V3Ta2B2 (space group C2/m) by DFT (r2SCAN) -> optical reflectivity R at 450 nm 51 %, optical reflectivity R at 550 nm 51 %, optical reflectivity R at 633 nm 53 %, optical reflectivity R at 650 nm 53 %
lead(II) selenide (PbSe) (space group Cmcm), electrons by HSE06 with spin–orbit coupling -> largest ratio of power factor to scattering time at 300 K 16 ×10¹⁰ W/(m K² s), largest ratio of power factor to scattering time at 600 K 54 ×10¹⁰ W/(m K² s), largest ratio of power factor to scattering time at 900 K 94 ×10¹⁰ W/(m K² s)
brannerite-type cadmium metavanadate, cadmium self-interstitial by r2SCAN with HSE06 band edges (remark: further charges may be stable) -> unpaired-spin count for q = +2 0.00, unpaired-spin count for q = +1 1, unpaired-spin count for q = 0 2
YRuBN (space group P4/nmm) by DFT (r2SCAN) -> dNN(B–N) 1.48 Å, dNN(Ru–B) 2.23 Å, dNN(Y–N) 2.32 Å
bixbyite indium sesquioxide, aluminum-for-indium substitution adjacent to a magnesium-for-indium substitution by hybrid DFT (HSE06) (remark: the host may rearrange around Al_In–Mg_In(+2); the host may rearrange around Mg_In(+1)) -> binding energy (Fermi level at the host's own trapped hole's level, isolated defects minus complex) 0.08 eV
C10H10Cl2N6O2Zn (space group P21/m) by hybrid DFT (HSE06) -> computed VBM–CBM gap 3.83 eV
W2C (space group Pnnm) by DFT (r2SCAN) -> intrinsic resistivity at 300 K 22.2 μΩ·cm [observed: W2C (α): resistivity = 80 μΩ cm (298 K)]
AgGa4 (space group Imma) by DFT (r2SCAN) -> silver electric field gradient (Vzz) -2.36 ×10²¹ V/m², EFG asymmetry (Ag) 0.85
Mn8Sr5Ba4GeO27 (space group R-3m) by DFT (r2SCAN) -> cell volume per atom 12.8 Å³ per atom
Th2SbON (space group I-4m2) by DFT (r2SCAN) -> bandgap pressure coefficient αP -2.5 meV/GPa, computed slope of Eg versus the natural logarithm of volume 0.26 eV, computed slope of the minimum direct gap vs. ln(V/V0) 0.37 eV, bulk modulus under hydrostatic loading 103 GPa
AlMn3Te6 (space group Pm) by r2SCAN+rVV10 -> bulk modulus B0 30 GPa
MgIr2–InGaAs2(110) interface by DFT (r2SCAN) -> interface energy per unit area 0.55 J/m²
Au2BaGeTe2Se2 (space group C2) by r2SCAN+rVV10 shifted to the HSE06 gap -> computed absorption edge offset above Eg 0.02 eV, direct absorption onset at α = 10 μm⁻¹ 1.89 eV, coefficient of direct absorption for 589 nm light 16 per μm, limiting efficiency of a 0.5-micrometre-thick solar cell based on the direct absorption spectrum 24.1 %
zincblende beryllium telluride by r2SCAN0 -> shear modulus (isotropic average) 44.9 GPa, Young's modulus of a randomly oriented polycrystal 108 GPa, polycrystalline Poisson's ratio ν 0.207, elastic constant C11 106 GPa, elastic constant C12 39.5 GPa, elastic constant C13 39.5 GPa [observed: BeTe (F-43m): C11 = 89 GPa (film, Raman frequencies of folded acoustic phonons)]
CsSbPo2 (space group P21/c), Ba on Cs's site by r2SCAN+rVV10 with HSE06 band edges -> trap level Et − Ev (0/1+) 0.74 eV, trap depth Ec − Et (0/1+) 0.01 eV
tin(IV) selenide (SnSe2) (space group P63/mmc) by r2SCAN+D3(BJ) (remark: doubtful) -> optical constant k at λ = 589 nm 1.742
HfVSi2O7 (space group C2) by DFT (r2SCAN) -> magnetization M 0.27 μB per atom
NiPd2S2 (space group Ibam) by DFT (r2SCAN) -> absorption cross section per unit volume of a small sphere in water from 400 to 700 nm 20 μm²/μm³, absorption cross section per unit volume of a small sphere in water from 700 to 1350 nm 5.2 μm²/μm³
Cu2CdGeSe3S (space group Cm), Sb on Ge's site, in the growth that favours it most by r2SCAN with HSE06 band edges -> formation energy in the +1 charge state with the Fermi level at the valence band maximum 0.54 eV, formation energy in the 0 charge state with the Fermi level at the valence band maximum 1.31 eV, formation energy in the -1 charge state with the Fermi level at the valence band maximum 2.49 eV
Al4CdN4Te (space group R3m) by PET-OMAD-S (machine-learned potential) -> elastic constant C44 0.56 GPa, Voigt-Reuss-Hill Poisson ratio ν_VRH 0.375
ZnSiP (space group Cm), T = 600 K by r2SCAN+rVV10 -> median group velocity of heat-carrying phonons along the direction of lowest thermal conductivity 1.7 km/s, median lifetime of heat-carrying phonons along the direction of lowest thermal conductivity 2.7 ps
WAlO4 (space group C2/m) by DFT (r2SCAN) -> elastic shear modulus 154 GPa, Young's modulus 387 GPa
G-lanthanum pyrosilicate, La and Si on each other's sites, charge: 0 by DFT (r2SCAN) (remark: ends as another defect, in which an exchanged atom lies far from the site that it was given) -> formation energy of a close antisite pair 4.52 eV
AgAl3As2Se2 (space group P-4m2), V on Al's site, site 2f at 0.5 0.5 0.26 by r2SCAN with HSE06 band edges (remark: further charges may be stable) -> spectral width of the emission at T = 300 K (h⁺ capture, initial q = -1) 0.28 eV